hybrid DFT (HSE06) predicts that LiYF4 (I4_1/a) has a bulk modulus calculated with the HSE06 hybrid functional of 85 GPa, a HSE06 shear modulus G of 36 GPa and a HSE06 Young's modulus of 93 GPa. In experiments on it, the bulk modulus is 81 GPa, the shear modulus is 32 GPa and the Young's modulus is 92 GPa (Voigt average of ultrasonic elastic constants).